Simulation summary

Within r²SCAN+rVV10, PdNiSb6 (No. 12) is found to have an antimony 5p occupation number per atom of 3.2 and an antimony 5p band centre (filled states only, Fermi level at zero) of -3.60 eV.

The (30-31) surface of MgNi6As4 (P-6m2) (no spin) was studied in DFT (r2SCAN), where its γ_surf equals 1.0 J m⁻².

Within PET-OMat-S (machine-learned potential), a neutral Cu-on-Pt antisite (site 3 of 3) in Ca2Pt4CuSi3 (P-4m2) (30-atom cell, from the pure elements) is found to have a formation energy of 1.3 eV.

Within DFT (r2SCAN), Al2AuCuO4 (No. 187) is found to have a volume of 11 Å³ per atom.

Within r²SCAN+U, CsAgPuCl5 (C2/c) is found to have a net magnetic moment μ of 0.6 μB per atom.

Within DFT (r2SCAN), Ni5Y2Si3 (No. 72) is found to have a minimum nickel–silicon bond distance d_min of 2.27 Å and a minimum yttrium–silicon bond distance d_min of 2.98 Å.

Within PET-OMAD-S (machine-learned potential), AlPd2Zr (No. 194) is found to have a G_Hill of 51.61 GPa, a Young's modulus (Voigt–Reuss–Hill average) of 138.5 GPa, a C11 of 221.6 GPa, a C12 of 120.5 GPa, a C13 of 91.80 GPa and a C33 of 257.4 GPa.

FeSbO4 (No. 109) was studied in r²SCAN+U+rVV10, where its D_calc equals 6.08 g/cm^3 and its energy relative to competing phases equals -80 meV/atom. In experiments on FeSbO4 (rutile, P42/mnm), the density is 6 g/cm³ (powder).

Within DFT (r2SCAN), AlMg2La5 (No. 139) is found to have a lanthanum 5d occupation number per atom of 2.5, a lanthanum 5d band centre (filled states only, Fermi level at zero) of -1.07 eV, a lanthanum 4f occupation number per atom of 0.1, a lanthanum 4f band centre (filled states only, Fermi level at zero) of -0.65 eV, an aluminum 3p occupation number per atom of 2.2 and an aluminum 3p band centre (filled states only, Fermi level at zero) of -1.23 eV.

ZnMgSi2As4 (No. 82) was studied in hybrid DFT (HSE06), where its volume equals 23 Å³ per atom.

ZnIrNbMg (No. 216) was studied in DFT (r2SCAN), where its minimum iridium–zinc bond distance d_min equals 2.71 Å, its minimum magnesium–niobium bond distance d_min equals 2.71 Å and its minimum niobium–iridium bond distance d_min equals 2.71 Å.

Within DFT (r2SCAN), K3EuGe3O10H2 (No. 62) is found to have a m_e* of 12.00 m₀.

Within r²SCAN + spin-orbit coupling, TcTl2I2Cl4 (No. 12) is found to have a magnetic anisotropy constant K of 0.076 MJ/m³ and a magnetocrystalline energy of 0.13 meV per magnetic atom.

W3V3Si2 (No. 155) was studied in DFT (r2SCAN), where its real part of the dielectric function at 633 nm equals 8.0 and its imaginary permittivity ε″ at 633 nm equals 34.

Within DFT (PBEsol), Cd4SbAsCl2 (No. 82) is found to have a frequency of the lowest Γ-point optical mode (negative values denote imaginary frequencies) of 26.56 cm⁻¹.

ZnAlSbTe (Pmm2) was studied in DFT (r2SCAN), where its volume equals 29 Å³ per atom.

BaSbBr (No. 11) was studied in r²SCAN+rVV10, where its bulk modulus K equals 35 GPa.

Fe0.67B0.25P0.08 amorphous alloy was studied in DFT (r2SCAN) (remark: a learned potential made the glass), where its constant-volume specific heat (harmonic approximation, 100 K) equals 0.234 J/g·K, its constant-volume specific heat (harmonic approximation, 150 K) equals 0.341 J/g·K, its constant-volume specific heat (harmonic approximation, 200 K) equals 0.411 J/g·K, its constant-volume specific heat (harmonic approximation, 250 K) equals 0.458 J/g·K, its constant-volume specific heat (harmonic approximation, 300 K) equals 0.488 J/g·K and its constant-volume specific heat (harmonic approximation, 400 K) equals 0.525 J/g·K.

a D03 LaMg3(100)/tetragonal AlInP2(100) [zincblende (110)] Schottky contact was studied in r²SCAN+rVV10 with HSE06 band edges (remark: this method failed a lab check: a barrier's change between two metals on one substrate), where its E_c − E_F at the interface equals 1.01 eV and its E_F − E_v at the interface equals 1.18 eV.

Within DFT (r2SCAN), Ca5GeBr12 (No. 12) is found to have an electronic band gap at the r2SCAN level without SOC of 3.96 eV.

Within an estimate of Ce³⁺'s light (r²SCAN+U ΔSCF and a learned potential's force constants, scaled to measurement), Sr2BaSiO5 (No. 140) is found to have an estimated Ce³⁺ 5d–4f photoluminescence (PL) energy of 2.43 eV.

Within OFR2, MoPt2-type VPt2 (Immm) is found to have a volume of 14 Å³ per atom. Experimentally, it has a volume of 14.39 Å³/atom (diffraction).

Within DFT (r2SCAN), OsTeSe (No. 31) is found to have a reciprocal of the direction-averaged inverse hole effective mass of 0.749 m₀.

V3SCl7 (No. 8) was studied in r²SCAN+U+rVV10, where its average QTAIM atomic volume of V equals 9.4 Å³, its average QTAIM atomic volume of S equals 26.2 Å³ and its average QTAIM atomic volume of Cl equals 26.6 Å³.